Computed values

As measured, Bi2Ge2Te5 (P-3m1) has a formation enthalpy of -210 kJ/mol (powder, 298 K, EMF of concentration cells). As measured, Bi2Ge2Te5 (trigonal, P-3m1) has a density of 7.244 g/cm³ (from X-ray cell). Bi2Ge2Te5 [R3m] was studied in r2SCAN+rVV10, where its E_hull equals 48 meV/atom, its cohesive energy equals 3.00 eV/atom, its ρ_calc equals 6.99 g/cm^3 and its E_form (SOC) equals -0.101 eV/atom.

Al on Ti's site in anatase TiO2 [I41/amd] was studied in DD-RSH-CAM, where its trap level Et − Ev (3+/2+) equals 1.29 eV and its trap depth Ec − Et (3+/2+) equals 3.37 eV.

Within r2SCAN + SOC, electron transport in K2GeAs2 [Ibam] (remark: The undoped crystal's own electrons and holes change the coefficient by 10 μV/K or more up to 10¹⁸ per cm³ at 900 K, and the second set's often at heavier doping and lower temperature too. Those values hang on the gap, and on giving electrons and holes the same relaxation time. r2SCAN usually makes a gap too narrow. HSE06 gives these bands a gap of 1.58 eV) is found to have a Seebeck coefficient at 300 K and a carrier concentration of 1e+18 cm⁻³ of -593 uV/K, a Seebeck coefficient at 300 K and a carrier concentration of 1e+19 cm⁻³ of -396 uV/K, a Seebeck coefficient at 300 K and a carrier concentration of 1e+20 cm⁻³ of -210 uV/K and a Seebeck coefficient at 300 K and a carrier concentration of 1e+21 cm⁻³ of -76 uV/K.

LaAl2Ge2 [P-3m1] was studied in r²SCAN, where its Im ε_inter at ħω = 3 eV equals 17 and its Im ε_inter at ħω = 5 eV equals 11.